| Crystal | Space group | Case | Functional | Remark | Result | measured |
|---|---|---|---|---|---|---|
| ZnTe | F-43m | - | r2SCAN+rVV10 | - | rms atomic displacement of zinc per Cartesian direction at 0 K 0.050 Å; rms atomic displacement of tellurium per Cartesian direction at 0 K 0.039 Å | - |
| C15H10ClNO | P-1, #2 | - | r2SCAN+rVV10 | - | rigidity modulus 7.3 GPa; E-modulus 18.5 GPa; Poisson's ratio 0.27; calculated density 1.52 g/cm³; B 12.6 GPa; universal anisotropic index 2.2 | - |
| stannite-type copper cobalt tin sulphide | - | - | r2SCAN meta-GGA | - | B/G 2.39; P-wave velocity V_P 5.12 km s⁻¹; speed of sound (transverse waves) 2.65 km s⁻¹; average sound velocity 2.97 km s⁻¹; θ_D 329 K; lower limit of lattice thermal conductivity 0.80 W/mK | longitudinal speed of sound = 4.398 km/s (stannite, ceramic, 97% dense, 300 K, ultrasonic), transverse speed of sound = 2.289 km/s (stannite, ceramic, 97% dense, 300 K, ultrasonic), mean speed of sound = 2.562 km/s (polycrystal, 97% dense, ultrasonic), Debye temperature = 276.4 K (stannite, ceramic, 97% dense, 300 K, from elastic constants, ultrasonic) |
| Sr2MgNiSn6 | P-3m1 | - | r2SCAN meta-GGA | - | DOS at E_F with SOC 0.56 per eV per atom | - |
| V3Ta5Cs8N16 | P-43m, #215 | - | r2SCAN meta-GGA | - | bulk modulus 94 GPa | - |
| SnS2/WTeS heterobilayer | - | - | r2SCAN+rVV10 | - | areal binding energy 14.98 meV/Å²; interface spacing 3.413 Å; interface dipole potential step 0.003 eV | - |
| SnAlSe2 | I4/mcm, #140 | - | r2SCAN + spin-orbit coupling | The undoped crystal's own electrons and holes change the coefficient by 10 μV/K or more up to 10²¹ per cm³ at 300 K, up to 10²¹ at 600 K and up to 10²¹ at 900 K, and the second set's often at heavier doping and lower temperature too. Those values, of which some even have their sign reversed, hang on the overlap, and on giving electrons and holes the same relaxation time. r2SCAN can close a real gap. HSE06 gives these bands no gap | equilibrium electron-hole pair density of the undoped crystal at 300 K 1.8e+21 cm^-3; equilibrium electron-hole pair density of the undoped crystal at 600 K 1.8e+21 cm^-3; equilibrium electron-hole pair density of the undoped crystal at 900 K 1.8e+21 cm^-3 | - |
| Am2ZnRaS5 | I4/mcm, #140 | - | r2SCAN meta-GGA | - | DOS at E_F with SOC 0.90 per eV per atom | - |
| K3BAs2 | C2/c, #15 | arsenic self-interstitial (As_i) | HSE06 hybrid DFT | further charges may be stable | (1+/0) thermodynamic transition level above the valence band edge 0.31 eV; (1+/0) thermodynamic transition level below the conduction band edge 1.80 eV; (0/1−) thermodynamic transition level above the valence band edge 1.03 eV; (0/1−) thermodynamic transition level below the conduction band edge 1.08 eV | - |
| AgCaAs | P21/m, #11 | - | r2SCAN meta-GGA | - | average volume of calcium atoms by Bader partitioning 13.9 Å³; average volume of silver atoms by Bader partitioning 21.5 Å³; average volume of arsenic atoms by Bader partitioning 28.9 Å³ | - |
| tetragonal WCaSr2O6 | - | missing oxygen atom (v_O), site 4e at 0 0 0.27, in the growth that favours it most | r2SCAN with HSE06 band edges | further charges may be stable; The perfect crystal gains by a distortion that a defect or a carrier set off in another calculation, so it is probably unstable at 0 K, and these numbers are for the undistorted form | formation energy with the Fermi level at midgap -1.44 eV | - |
| Nb2CTeS | P3m1, #156 | - | r2SCAN+rVV10 | - | E_form -0.85 eV/atom | - |
| Cr4MgCu2S8 | R-3m, #166 | - | r2SCAN meta-GGA | - | C11 167 GPa; C12 56.7 GPa; C13 54.7 GPa; C33 212 GPa; C44 47.6 GPa; C14 0.4 GPa | - |
| SnAg3Se2S2 | C2, #5 | - | r2SCAN+rVV10 | - | unscreened intraband plasma energy 2.47 eV; minimum Drude plasma frequency over polarization directions 2.38 eV; first (lowest) plasmon energy 14.39 eV; solar absorptance of an opaque sample 73 %; visible light transmission (VLT) through a 10 nm film 68 %; spectral width of the indefinite-permittivity range 0.00 eV | - |
| Ga3La2Si | Pmm2, #25 | - | r2SCAN meta-GGA | - | bulk modulus 79 GPa | - |
| byströmite (magnesium antimonate) | - | (110) facet | r2SCAN meta-GGA | - | ΔE_ads of undissociated CH4 at the r²SCAN level -0.31 eV | - |